crystal, space group, case, method, result, measured
WGeC2, "R3m, rhombohedral", -, DFT (r2SCAN), ΔEf 0.57 eV atom⁻¹, -
TaNaO2, "P6_3/mmc, hexagonal", H_{i}, "the study of a defect (r²SCAN, against HSE06's band edges)", "formation energy of the defect with the Fermi level at mid-gap, under growth conditions that favour it 2.60 eV", -
LiCuAl5, P4/mmm, -, DFT (r2SCAN), "fraction of incident solar radiation absorbed by a flat surface 27 %; Q_LSP (−ε′/ε″) at 250 nm 2.08; R(250 nm) 76 %; visible light transmission (VLT) at 10 nm film thickness 10 %; ΔR between polarizations at 250 nm 1 points; principal plasma energy ratio ħω_p,mid/ħω_p,max 1", -
TaInS2Se2, "Pm, monoclinic", "2D sheet, 1L nanosheet", PBE+D3(BJ), cleavage energy 0.37 J/m², -
IrTh2N2, "I4/mmm, tetragonal", -, DFT (PBEsol), calculated density 13.90 g/cm³; total DOS at the Fermi energy 0.32 per eV per atom, -
GaMgLi, "Pnma, orthorhombic", pH: 7, "a Pourbaix diagram (r²SCAN, with tabulated energies of ions and oxides)", "energy above the Pourbaix hull at pH = 7 and E = 1.23 V 5.12 eV atom⁻¹; mole fraction of constituent elements other than O and H leached or evolved as gas at 1.23 V, pH 7 67 %; volume ratio of oxygen-containing solid products to the parent phase at pH 7 and 1.23 V 0.5", -
AlB2-type TaB2, -, [11-20] axis strained uniaxially by -3.6%, DFT (PBEsol), density of states within about 0.2 eV of the Fermi energy 0.328 states/eV per atom; ⟨vF⟩ 8.777 10⁵ m/s; polarization-averaged intraband plasma energy 9.302 eV; ρ × λ (directional average) 5.620 10⁻¹⁶ Ω m²; strain energy per atom 20.66 meV per atom; applied uniaxial stress (σ > 0 for tension) -21.00 GPa, -
CsCl-type GaRu, -, -, DFT (r2SCAN), electrical resistivity at 300 K 10.6 micro-ohm cm, -
Fe3CoCs3O8, "P1, triclinic", transition: Curie, "r²SCAN+U fit to orders, mean field", mean-field Curie temperature from energy mapping 1950 K, -
Rb2Po2O5, Pba2, -, hybrid DFT (HSE06), theoretical Eg (direct) 2.29 eV, -
PtMg2Ca, "Pnma, orthorhombic", -, DFT (PBEsol), calculated density 5.38 g/cm³; total DOS at the Fermi energy 0.54 per eV per atom, -
rock-salt MgS, Fm-3m, -3% uniaxial strain along [110], DFT (PBEsol), arithmetic mean of the Voigt and Reuss shear moduli 57.41 GPa; Hill-averaged Young's modulus 140.2 GPa; strain energy per atom 6.987 meV per atom; applied uniaxial stress (σ > 0 for tension) -4.332 GPa; VRH Poisson's ratio 0.221, -
AlBNAs, "R3m, rhombohedral", under biaxial strain of -2% in the (0001) plane, DFT (PBEsol), arithmetic mean of the Voigt and Reuss shear moduli 96.86 GPa; Hill-averaged Young's modulus 244.9 GPa; elastic tensor component C11 356.0 GPa; elastic tensor component C12 97.86 GPa; elastic tensor component C13 70.59 GPa; elastic tensor component C33 367.0 GPa, -
LiCl, P63mc, "+1.6% uniaxial strain along [0001], other dimensions held", PBE0, theoretical band-gap energy 8.01 eV, unstrained LiCl (Fm-3m): optical gap = 8.6 eV (lowest absorption peak)
α-ScO(OH), Pnma, -, r²SCAN+rVV10, volume per atom 9.8 Å3/atom, -
TiTl4O4, "I-4, tetragonal", -, hybrid DFT (HSE06), theoretical band-gap energy 2.71 eV, -
Sc2CSb, "P6_3/mmc, hexagonal", -, "PBEsol, Reuss's bound at 300 K", "BR (300 K, PBEsol) 100.2 GPa", -
Sc2Se2Te, -, 2D sheet, CHGNet 0.3.0 (machine-learned potential), wavenumber of the lowest-lying optical phonon at the Brillouin zone centre (negative if imaginary) 47.47 cm-1, -
CuPt, "Pm-3m, cubic", (210) facet, DFT (r2SCAN), electron work function 5.01 eV, -
Mg3Rb2GeP4, "C222, orthorhombic", -, r²SCAN+rVV10, calculated density 2.91 g/cm³; E_coh 3.19 eV atom⁻¹, -
Be2SiS4, Pmn21, -, DFT (r2SCAN), calculated density 2.39 g/cm³; E_coh 4.42 eV atom⁻¹, -
chalcopyrite CuBSe2, -, -, DFT (r2SCAN), calculated density 5.71 g/cm³; formation energy with respect to competing phases 42 meV per atom; E_coh 3.97 eV atom⁻¹, -
vacancy-ordered double perovskite PdK2Br6, -, -, r²SCAN with spin-orbit coupling, CB-edge spin splitting Δc from r2SCAN 0.000 meV; VBM spin splitting (r2SCAN) 0.000 meV; r2SCAN valence-band split-off energy 0.281 eV; linear spin-splitting coefficient at the conduction band minimum (r2SCAN) 0.00 eV Å; linear spin-splitting coefficient at the valence band maximum (r2SCAN) 0.00 eV Å, -
B4P3N, "P-43m, cubic", -, DFT (PBE), birefringence (ne − no) 0.000, -